Computed values

Mn3Fe2O6 (No. 12)
functional: r2SCAN+U
theoretical least direct gap: 1.25 eV

cubic BaF2
functional: optB86b-vdW
theoretical least direct gap: 6.83 eV
measured: smallest direct gap = 11.0 eV (far-UV reflectance)